Mn2Fr3O8 (space group R-3m, rhombohedral) was studied in r2SCAN+U, where its enthalpy of formation equals -1.5 eV/atom.
Within r2SCAN meta-GGA, Ni11Ta12B10 (space group P-6m2, hexagonal) is found to have an enthalpy of formation of -0.4 eV/atom.
Within SevenNet-l3i5 (machine-learned potential), CuNi5 (space group P4/mmm, tetragonal) is found to have an enthalpy of formation of 0.0 eV/atom.
Within DFT-LDA, ordered Ta0.6Nb0.4 (space group R-3m, rhombohedral) is found to have an enthalpy of formation of 0.0 eV/atom.
anhydrite (CaSO4) (space group Cmcm, orthorhombic) was studied in r2SCAN meta-GGA, where its enthalpy of formation equals -2.4 eV/atom. Experiment gives it a formation enthalpy of -1434.5 kJ/mol (298 K, anhydrous).
GaEu3Na3Sb4 (space group P63mc, hexagonal) was studied in r2SCAN+rVV10, where its enthalpy of formation equals -0.9 eV/atom.
Within SevenNet-l3i5 (machine-learned potential), Ce2CuO4 (space group I4/mmm) is found to have an enthalpy of formation of -2.7 eV/atom.
Within r2SCAN meta-GGA, Al2BeO4 (space group Fd-3m, cubic) is found to have an enthalpy of formation of -3.2 eV/atom. In the lab, Al2BeO4 (Pnma) shows a formation enthalpy of -2301 kJ/mol, or -3.407 eV/atom (298 K, Kubaschewski's thermochemical tables).